formula	symmetry	system	method	remark	V/N [Å³ per atom]	expt.
A15 Cr3Ge	-	-	DFT (r2SCAN)	-	11.7	-
NaCuS	F-43m, no. 216	-	rSCAN	-	17.5	-
NiAs-type barium monoxide	-	uniaxial strain ε = -2.4% along [1-100]	SG4	-	19.7	-
3R-molybdenum ditelluride	-	-	r2SCAN+rVV10	-	25.8	MoTe2 (P63/mmc): volume 24.96 Å³/atom (diffraction)
TiGeO4	I-4m2, no. 119	-	LDA+U	-	11.1	-
Ta2Nb2AsN3	Pmm2, no. 25	-	PET-OMat-S (machine-learned potential)	-	12.7	-
NbIrPb	F-43m	-	PET-OMat-S (machine-learned potential)	-	21.1	-
La4Pd2Sn5	C2/m	-	DFT (r2SCAN)	-	27.5	-
Ca2Pd6Ga	C2/m, no. 12	uniaxial strain ε = +2% along [100]	hybrid DFT (HSE06)	-	18.4	-
perovskite LuGaO3	Pnma, no. 62	-	DFT (r2SCAN)	-	10.7	-
KBaSb	F-43m	-	DFT (PBEsol)	-	44.8	-
MnFeS3	P21/m, no. 11	-	DFT (r2SCAN)	-	17.1	-
CdBr2	P63mc	-	HSE06+D3	-	28.0	-
Cu3AuPd6	C2, no. 5	-	DFT (PBEsol)	-	13.9	-
Sc4H7	P-43m	-	DFT (r2SCAN)	-	9.8	-
Ti2PtPd	P4/mmm, no. 123	-	DFT (PBEsol)	-	14.9	-
Ca2Nb2O7 (calcium pyroniobate)	C2/m, no. 12	+2% (001) biaxial strain	MACE-MPA-0 (machine-learned potential)	-	16.9	unstrained Ca2Nb2O7 (Pna21): volume 12.72 Å³/atom (diffraction)
SrCdAgSn2	I-4m2	-	PET-OMat-S (machine-learned potential)	-	27.6	-
Ca2PdAu	Immm, no. 71	-	MACE-MPA-0 (machine-learned potential)	-	23.1	-
Mg4ZnHgO6	C2/m, no. 12	-	BEEF-vdW	-	10.9	-
In2Al2Te5S	Cm	-	rVV10	-	32.3	-
Ge4S2SeTe	I-4m2, no. 119	under an applied pressure of 1.5 GPa	DFT (PBEsol)	-	21.0	-
AlB2N2P	I-4m2, no. 119	uniaxial strain ε = -1.5% along [110]	DFT (r2SCAN)	-	9.3	-
HoOsIr2B	P4/mmm, no. 123	-	DFT (r2SCAN)	-	14.6	-
La2Pd2PSbO2	P4mm, no. 99	-	SevenNet-0 (machine-learned potential)	doubtful: it relaxed to a cell whose proportions differ from the given one's by over 8%	19.8	-
Ti5CuBi3	P63/mcm, no. 193	-	DFT (r2SCAN)	-	18.7	-
Ti3AlC2 (titanium aluminum carbide 312)	P63/mmc, no. 194	-	B3LYP	-	12.8	-
Y2Os3Ge5	C2/c, no. 15	-	DFT (r2SCAN)	-	17.9	-
Re3Ru	Imm2, no. 44	uniaxial strain ε = -3.6% along [001]	DFT (PBEsol)	-	14.0	-
Na2AsF5	I4mm, no. 107	-	DFT (PBEsol)	-	13.8	-
Cu3AsS2Se2	Fmm2, no. 42	+1.6% (100) biaxial strain	DFT (r2SCAN)	-	20.1	-
Na2MgI2Br2	Cmmm, no. 65	-	r2SCAN+rVV10	-	30.6	-